We ran r2SCAN on Cu2U3Se7 in P63 and found that its magnetization M is 0.5 Bohr magnetons per atom.

When Mn8 N1 in P42/mnm, No. 136 is calculated with r2SCAN, the magnetization M is 0.0 Bohr magnetons per atom.

We ran r2SCAN+rVV10 on ruthenium aluminide (110) [Pm-3m]/scandium(III) sulfide (001) [Fddd] (remark: this method failed a lab check: work of separation) and found that its separation work is 1.73 J/m2.

We ran r2SCAN on Pt1 Sn1 Y1 in P-62m, No. 189 and found that its Eliashberg coupling constant λ is 0.20, its proportion of the total e-ph coupling strength λ carried by the three lowest-lying branches is 36 %, its superconducting Tc is 0.00 K, its Tc^aniso is 0.00 K, its renormalized Sommerfeld coefficient γ0(1 + λep) is 2.5 mJ/(K² mol of formula units) and its D(EF) including both spins is 0.30 per eV per atom.

When Hf2 N4 W1 Zr1 in P3m1, No. 156 is calculated with r2SCAN, the enthalpy of formation is -1.4 eV/atom.

We ran rev-vdW-DF2 on Cl in Cmce (at 6 GPa) and found that its volume is 20 Å^3/atom. As measured, Cl (Cmce) at ambient pressure has a volume of 27.53 Å³/atom (22 K, diffraction).

When Mo2VSi2 in P4/mbm (-2.4% biaxial strain in the (001) plane) is calculated with LDA, the average DOS within approximately ±0.2 eV of the Fermi level is 0.854 states/eV per atom.

When amorphous Al0.46Si0.43Y0.06Sr0.05O1.69 is calculated with a learned potential, the mass per unit volume is 2.795 g/cm3, the number density is 73.933 atoms/nm³ and the coordination number averaged over all cations is 4.437.

We ran r2SCAN+rVV10 on amorphous Ag0.05As0.37S0.58 (remark: a learned potential made the glass) and found that its high-frequency relative permittivity (ε∞) is 7.55 and its total static dielectric constant is 12.5.

We ran r2SCAN shifted to the HSE06 gap on Ag1 F8 Li2 Zr1 in I-4, No. 82 and found that its refractive index perpendicular to the c axis at 589 nm is 1.71 and its c-axis refractive index at 589 nm is 1.69.

When Cs2CrBr2Cl2 in Cmce is calculated with HSE06, the maximum absolute site-projected moment within Cr spheres is 3.48 Bohr magnetons.

We ran r2SCAN on Tutton salt Cs2Mg(SeO4)2·6H2O and found that its ratio of bulk to shear moduli (K/G) is 2.88, its longitudinal acoustic velocity is 3.47 km/s, its shear sound velocity is 1.69 km/s, its mean acoustic wave velocity is 1.90 km/s, its Debye temperature (ΘD) is 245 K and its κ_min is 0.71 W/(m K).

When Au1 Co1 Rh6 in P4/mmm, No. 123 is calculated with PBEsol (remark: not the ground state), the compression modulus is 261 GPa.

When Br6 Hf1 Pu1 in C2/m, No. 12 is calculated with r2SCAN+rVV10, the magnetization M is 0.0 Bohr magnetons per atom.

When Al1 B4 N5 in I-4, No. 82 is calculated with r2SCAN, the enthalpy of formation is -1.2 eV/atom.

We ran r2SCAN+D3(BJ)-ATM on B substituting for Si in MgCu2SiS4 in Pmn21 (1 in 4) and found that its ΔE_sub is 1.4 eV.

We ran PBEsol on Cl1 F6 Na1 in R-3, No. 148 (remark: doubtful) and found that its electron effective mass m* is 1.86 m_0.

We ran r2SCAN with spin–orbit coupling on Ca3Ga2As4 in Pnnm (remark: The undoped crystal's own electrons and holes change the coefficient by 10 μV/K or more up to 10¹⁸ per cm³ at 600 K and up to 10¹⁹ at 900 K, and the second set's often at heavier doping and lower temperature too. Those values, of which some even have their sign reversed, hang on the gap, and on giving electrons and holes the same relaxation time. r2SCAN usually makes a gap too narrow. HSE06 gives these bands a gap of 0.77 eV) and found that its intrinsic S at T = 300 K (DOS scattering model) is -673 μV/K, its intrinsic S at T = 600 K (DOS scattering model) is -286 μV/K and its intrinsic S at T = 900 K (DOS scattering model) is -167 μV/K.

When Cl8 Cs1 Pb2 Ti1 in P-1, No. 2 is calculated with r2SCAN+U+rVV10 shifted to the HSE06 gap, the index of refraction at 589 nm for light polarized almost perpendicular to the ac-plane is 1.92, the index of refraction at 33° to the a-axis for a wavelength of 589 nm is 1.98 and the n at 589 nm along the indicatrix axis 32° from the crystallographic c axis is 1.99.

We ran HSE06 with spin–orbit coupling on holes in NH4BePO4 in Pna21 and found that its Seebeck coefficient at 900 K and a carrier concentration of 1e+18 cm⁻³ is 802 μV/K, its Seebeck coefficient at 900 K and a carrier concentration of 1e+19 cm⁻³ is 603 μV/K, its Seebeck coefficient at 900 K and a carrier concentration of 1e+20 cm⁻³ is 405 μV/K and its Seebeck coefficient at 900 K and a carrier concentration of 1e+21 cm⁻³ is 208 μV/K.

When N on S's site in CuGa2AsS2 in I-4m2 is calculated with r2SCAN with HSE06 band edges (remark: further charges may be stable), the (-/0) defect level above the top of the valence band is 0.56 eV and the (-/0) defect level below the bottom of the conduction band is 0.60 eV.

We ran r2SCAN on C3 Hf2 Mn4 Zn3 in C2/c, No. 15 and found that its enthalpy of formation is -0.3 eV/atom.

We ran r2SCAN on Ag1 Cu3 F12 Rb4 in I4/mmm, No. 139 and found that its NN Cu–F separation is 1.86 Å, its NN Ag–F separation is 2.18 Å and its NN Rb–F separation is 2.94 Å.

When Ag2 Y3 Zr1 in P4/mmm, No. 123 is calculated with r2SCAN, the Y 4d projected DOS at the Fermi level (states/eV per Y atom) is 0.83, the Zr 4d projected DOS at the Fermi level (states/eV per Zr atom) is 1.07 and the Ag 4d projected DOS at the Fermi level (states/eV per Ag atom) is 0.052.

When amorphous Ni–Ta–B (50 at.% Ni, 10 at.% Ta and 40 at.% B) is calculated with r2SCAN (remark: a learned potential made the glass; this method failed its lab check), the total thermal conductivity at 600 K is 8.78 W/(m K).

When the (10-1) surface of K2Na3SiP3 in P21/c is calculated with r2SCAN, the γ_surf is 0.4 J/m2.

When the Ag2 Bi2 Sr1 (100) surface in P4/nmm, No. 129 is calculated with r2SCAN+rVV10, the γ_surf is 0.7 J/m2.

When a neodymium substitutional on tin in tetragonal stannous oxide (in the growth that favours it most) is calculated with r2SCAN+rVV10 with HSE06 band edges (remark: further charges may be stable), the formation energy for EF in the middle of the band gap is 1.84 eV.

When Ba1 K2 O4 Os1 in I-4m2, No. 119 is calculated with HSE06, the calculated smallest direct gap is 1.67 eV.

We ran r2SCAN with HSE06 band edges on the point defect S_{As} in GaAs (gallium arsenide) (optimal growth conditions for forming the defect) (remark: further charges may be stable) and found that its formation energy for EF in the middle of the band gap is 0.58 eV.

When schafarzikite-type zinc antimonite is calculated with r2SCAN, the per-axis rms displacement of Zn atoms from equilibrium at 298 K is 0.108 Å, the per-axis rms displacement of Sb atoms from equilibrium at 298 K is 0.109 Å and the per-axis rms displacement of O atoms from equilibrium at 298 K is 0.125 Å.

When a TaCr2/silicon(110) Schottky junction is calculated with r2SCAN with HSE06 band edges (remark: this method failed its lab check), the electron injection barrier is 0.42 eV and the hole injection barrier is 0.70 eV.